Computed values

SnRhBa (P4/nmm); DFT-PBE; formation energy per atom: -0.6 eV/atom
Pt5InAs (P4/mmm); DFT (r2SCAN); formation energy per atom: -0.4 eV/atom
ordered Zr<sub>0.25</sub>Ti<sub>0.75</sub>N (Cmmm); MACE-MPA-0 (machine-learned potential); formation energy per atom: -1.7 eV/atom
Hg3BeTe2Cl4 (Cc); r2SCAN+rVV10; formation energy per atom: -0.9 eV/atom
Re<sub>7</sub>Sr<sub>4</sub>O<sub>28</sub>Cl (P1), treated as non-magnetic; DFT (r2SCAN); formation energy per atom: -2.2 eV/atom
IrZrHf (Pnma); DFT (r2SCAN); formation energy per atom: -0.8 eV/atom
NaTiO<sub>4</sub>B (Pnma); DFT (r2SCAN); formation energy per atom: -2.7 eV/atom
BeTi<sub>2</sub>Si (Amm2); DFT (r2SCAN); formation energy per atom: -0.5 eV/atom
Au<sub>4</sub>OF<sub>2</sub> (I-42d); r2SCAN+rVV10; formation energy per atom: -0.3 eV/atom
defect chalcopyrite Al<sub>2</sub>CdSe<sub>4</sub> (I-4); r2SCAN+rVV10; formation energy per atom: -1.0 eV/atom
CoLaO<sub>3</sub> (R-3c); r2SCAN+U; formation energy per atom: -2.5 eV/atom; vs expt.: formation enthalpy -1232 kJ/mol, or -2.554 eV/atom (powder, 298.15 K, acid solution calorimetry)
PtSiS (P213); DFT (r2SCAN); formation energy per atom: -0.8 eV/atom
TiZrPTe2 (R3m); PBE+D3(BJ); formation energy per atom: -1.1 eV/atom
ordered MoSb<sub>0.5</sub>P<sub>0.5</sub> (P-6m2); DFT (r2SCAN); formation energy per atom: -0.2 eV/atom
In<sub>6</sub>Cu (P4/mmm); DFT (r2SCAN); formation energy per atom: 0.0 eV/atom
MgCa<sub>2</sub>O<sub>2</sub>Br<sub>2</sub> (I4/mmm); DFT (r2SCAN); formation energy per atom: -2.7 eV/atom
Tl<sub>2</sub>TeCl<sub>6</sub> (Fm-3m); HSEsol; formation energy per atom: -0.8 eV/atom
Ru<sub>2</sub>EuCP (Cmcm); DFT (r2SCAN); formation energy per atom: -0.6 eV/atom
VMoO<sub>6</sub>H (P1); DFT (r2SCAN); formation energy per atom: -2.0 eV/atom
Ni<sub>4</sub>MgSr<sub>3</sub>Na<sub>8</sub>F<sub>24</sub> (P1); r2SCAN+U; formation energy per atom: -3.1 eV/atom
MnGdGe<sub>2</sub>O<sub>7</sub> (Cmme); r2SCAN+U; formation energy per atom: -2.4 eV/atom
AlRhRuNb (P4mm); DFT (r2SCAN); formation energy per atom: -0.7 eV/atom
AgSiBTe4 (I-4); r2SCAN+rVV10; formation energy per atom: 0.0 eV/atom
TaLiOF<sub>4</sub> (P4/n); DFT (r2SCAN); formation energy per atom: -3.4 eV/atom